According to PET-OMat-S (machine-learned potential), GaAu2Fe (Fm-3m, #225) (remark: not the ground state) has a ΔH_f of 0.05 eV per atom.

At the PBEsol+DMFT at 600 K with a fixed double counting level, VSc2N3 (C2/m, #12) (double counting: fixed, bands: pbesol, kelvin: 600) shows a minimum of the magnetic-ion character at the VBM and at the CBM (DMFT, 0 if gapless or if the gap is set by a wide band) of 0.00 %.

According to HSE06, PtTe5 (P2/m, #10) (applied [010]–[100] shear of +2.25%) (remark: without LO-TO splitting) has a maximum zone-center phonon frequency (no LO-TO splitting) of 174 cm-1.

According to r²SCAN, HfTi3Bi3 (R-3) has a Hf 5d partial density of states at the Fermi level per eV per Hf atom of 0.62, a Ti 3d partial density of states at the Fermi level per eV per Ti atom of 0.59, a Bi 6s partial density of states at the Fermi level per eV per Bi atom of 0.016 and a Bi 6p partial density of states at the Fermi level per eV per Bi atom of 0.17.

At the PBEsol level, Rh2Te (Fm-3m, #225) shows a ΔH_f of -0.16 eV per atom.

According to r²SCAN + SOC, p-type conduction in Zn(NO3)2·2H2O (P2_1/c, #14) has a Seebeck coefficient S at T = 300 K and doping concentration 1e+18 cm⁻³ of 648 μV/K, a Seebeck coefficient S at T = 300 K and doping concentration 1e+19 cm⁻³ of 451 μV/K, a Seebeck coefficient S at T = 300 K and doping concentration 1e+20 cm⁻³ of 258 μV/K and a Seebeck coefficient S at T = 300 K and doping concentration 1e+21 cm⁻³ of 99 μV/K.

According to an estimate of Ce³⁺'s light (PBEsol ΔSCF and a learned potential's force constants, scaled to measurement), Ga3Sr3Ge2SbO14 (P321, #150) has an estimated E_em (Ce³⁺, 5d→4f) of 2.93 eV.

According to rVV10, IrBr3 (C2/m) (remark: without LO-TO splitting) has a maximum zone-center phonon frequency (no LO-TO splitting) of 208 cm-1.

At the r²SCAN+rVV10 level, Mn2Bi3SbSeS7 (Cm, #8) shows an exfoliation energy of 32.8 meV Å⁻² and an exfoliation energy without dispersion correction of 14.3 meV Å⁻².

At the r²SCAN + SOC level, holes in LaMgGa (P-62m) (remark: The undoped crystal's own electrons and holes change the coefficient by 10 μV/K or more up to 10²⁰ per cm³ at 300 K, up to 10²¹ at 600 K and up to 10²¹ at 900 K, and the second set's often at heavier doping and lower temperature too. Those values, of which some even have their sign reversed, hang on the overlap, and on giving electrons and holes the same relaxation time. r2SCAN can close a real gap. HSE06 gives these bands no gap) shows a maximum PF/τ at 300 K of 8.4 ×10¹⁰ W/(m K² s), a maximum PF/τ at 600 K of 17 ×10¹⁰ W/(m K² s) and a maximum PF/τ at 900 K of 13 ×10¹⁰ W/(m K² s).

At the rVV10 level, mercurous nitrite (P2_1/c, #14) (P = 3 GPa) shows a lowest q = 0 optical phonon frequency ν_opt (minus sign if imaginary) of 26.56 cm-1.

At the r²SCAN+SOC level, a Hf dopant on a Zr site in CuNiZr4 (I422, #97) (on 1 of 16 sublattice sites) shows a DOS near E_F (about ±0.4 eV) of 1.089 states/eV per atom.